First-principles data

Calculations on NaGeAsO$_5$ in C2/c with DFT (r2SCAN) yield a calculated band-gap energy of 2.66 eV.
With DFT (r2SCAN), we obtain for MnFe$_3$ in P6$_3$/mmc a Mn 3d projected DOS at the Fermi level (states/eV per Mn atom) of 0.22 and a Fe 3d projected DOS at the Fermi level (states/eV per Fe atom) of 0.76.
With DFT (r2SCAN), we obtain for Ag$_2$SO$_4$ in Fd$\bar{3}$m an atomic volume of 12.5 Å3/atom. Measurements on Ag2SO4 (Fddd) find a volume of 13.40 Å³/atom (diffraction).
Calculations on cobalt replacing vanadium in alpha-Sr$_2$VO$_4$ (1 out of 5) with DFT (r2SCAN) (remark: doubtful: the run may have ended in a false, metastable or unconverged electronic or spin state) yield a unit cell dimension a of 3.820 angstrom, a lattice constant c of 12.60 angstrom, an average distance from the dopant site to its 6 nearest neighbors of 2.010 angstrom and a relative change in volume per atom of 0.497 %.
Calculations on La3GaSe6 in Cmc21 with r2SCAN+rVV10 yield an atomic volume of 29.2 Å3/atom.
With DFT (PBEsol), we obtain for Tl$_2$Te$_5$ in I4/m a K$_0$ of 19 GPa.
Calculations on Cu$_5$Ga$_6$ in Immm with DFT (r2SCAN) yield an average Bader volume of Cu of 12.9 Å^3 and an average Bader volume of Ga of 15.0 Å^3.
With r2SCAN + SOC, we obtain for holes in Hf3Ni4Sb4 in I-42m (remark: The undoped crystal's own electrons and holes change the coefficient by 10 μV/K or more up to 10¹⁸ per cm³ at 600 K and up to 10¹⁹ at 900 K, and the second set's often at heavier doping and lower temperature too. Those values, of which some even have their sign reversed, hang on the gap, and on giving electrons and holes the same relaxation time. HSE06 gives these bands a gap of 0.84 eV) a S (300 K, doping 1e+18 cm⁻³) of 648 uV/K, a S (300 K, doping 1e+19 cm⁻³) of 450 uV/K, a S (300 K, doping 1e+20 cm⁻³) of 256 uV/K and a S (300 K, doping 1e+21 cm⁻³) of 88 uV/K.